DFT results

We ran r2SCAN on orthorhombic Gd3RuO7 (Cmc2_1) and found that its average linear thermal expansivity at T = 300 K is 2.8 ×10⁻⁶ K⁻¹, its mean coefficient of linear thermal expansion from 300 to 1000 K is 3.8 ×10⁻⁶ K⁻¹, its mean linear CTE at 300 K (full QHA) is 2.5 ×10⁻⁶ K⁻¹, its average Gruneisen parameter at 300 K is 0.40, its (∂P/∂T)_V at 300 K is 1.0 MPa/K and its zero-point lattice expansion ΔV/V is 0.52 % of volume.
When trigonal HfAl4C4 (P-3m1) is calculated with r2SCAN, the average linear thermal expansivity at T = 300 K is 5.8 ×10⁻⁶ K⁻¹, the mean coefficient of linear thermal expansion from 300 to 1000 K is 7.5 ×10⁻⁶ K⁻¹, the mean linear CTE at 300 K (full QHA) is 6.0 ×10⁻⁶ K⁻¹, the average Gruneisen parameter at 300 K is 1.32, the (∂P/∂T)_V at 300 K is 3.2 MPa/K and the zero-point lattice expansion ΔV/V is 0.80 % of volume.
We ran r²SCAN+U on beta-MnTe2O5 and found that its average linear thermal expansivity at T = 300 K is 8.4 ×10⁻⁶ K⁻¹, its mean linear CTE at 300 K (full QHA) is 8.7 ×10⁻⁶ K⁻¹, its average Gruneisen parameter at 300 K is 0.69, its (∂P/∂T)_V at 300 K is 1.5 MPa/K, its zero-point lattice expansion ΔV/V is 0.56 % of volume and its V(300 K) is 15.69 A^3/atom. Measurements on it find a volume of 15.40 Å³/atom (diffraction).
We ran r2SCAN on monoclinic ordered TiGe0.25Si0.75 (P2_1/m) and found that its average linear thermal expansivity at T = 300 K is 8.6 ×10⁻⁶ K⁻¹, its mean coefficient of linear thermal expansion from 300 to 1000 K is 9.6 ×10⁻⁶ K⁻¹, its mean linear CTE at 300 K (full QHA) is 8.9 ×10⁻⁶ K⁻¹, its thermal expansivity due to electrons is 0.1 ×10⁻⁶ K⁻¹, its average Gruneisen parameter at 300 K is 1.57 and its (∂P/∂T)_V at 300 K is 3.7 MPa/K.
We ran r2SCAN on tetragonal Cu2ScO4 (I4_1/a) and found that its average linear thermal expansivity at T = 300 K is 7.9 ×10⁻⁶ K⁻¹, its mean coefficient of linear thermal expansion from 300 to 1000 K is 9.4 ×10⁻⁶ K⁻¹, its mean linear CTE at 300 K (full QHA) is 8.1 ×10⁻⁶ K⁻¹, its average Gruneisen parameter at 300 K is 1.33, its (∂P/∂T)_V at 300 K is 4.2 MPa/K and its zero-point lattice expansion ΔV/V is 0.79 % of volume.
We ran r²SCAN+rVV10 on Ba5Bi3 (P63/mcm) and found that its average linear thermal expansivity at T = 300 K is 18.7 ×10⁻⁶ K⁻¹, its mean linear CTE at 300 K (full QHA) is 22.0 ×10⁻⁶ K⁻¹, its thermal expansivity due to electrons is 0.1 ×10⁻⁶ K⁻¹, its average Gruneisen parameter at 300 K is 1.50, its (∂P/∂T)_V at 300 K is 1.4 MPa/K and its zero-point lattice expansion ΔV/V is 0.24 % of volume.
We ran r²SCAN+rVV10 on CdI2-type TiTe2 and found that its average linear thermal expansivity at T = 300 K is 16.7 ×10⁻⁶ K⁻¹, its mean linear CTE at 300 K (full QHA) is 19.2 ×10⁻⁶ K⁻¹, its thermal expansivity due to electrons is -0.1 ×10⁻⁶ K⁻¹, its average Gruneisen parameter at 300 K is 0.93, its (∂P/∂T)_V at 300 K is 1.4 MPa/K and its zero-point lattice expansion ΔV/V is 0.46 % of volume.
When zinc-blende Ge0.5Si0.5 (F-43m) is calculated with r2SCAN, the average linear thermal expansivity at T = 300 K is 4.5 ×10⁻⁶ K⁻¹, the mean coefficient of linear thermal expansion from 300 to 1000 K is 5.4 ×10⁻⁶ K⁻¹, the mean linear CTE at 300 K (full QHA) is 4.6 ×10⁻⁶ K⁻¹, the average Gruneisen parameter at 300 K is 0.68, the (∂P/∂T)_V at 300 K is 1.1 MPa/K and the zero-point lattice expansion ΔV/V is 0.45 % of volume.
When CaCu5-type YNi5 is calculated with r2SCAN, the average linear thermal expansivity at T = 300 K is 10.7 ×10⁻⁶ K⁻¹, the mean coefficient of linear thermal expansion from 300 to 1000 K is 11.4 ×10⁻⁶ K⁻¹, the mean linear CTE at 300 K (full QHA) is 11.3 ×10⁻⁶ K⁻¹, the thermal expansivity due to electrons is 0.2 ×10⁻⁶ K⁻¹, the average Gruneisen parameter at 300 K is 1.72 and the (∂P/∂T)_V at 300 K is 5.1 MPa/K.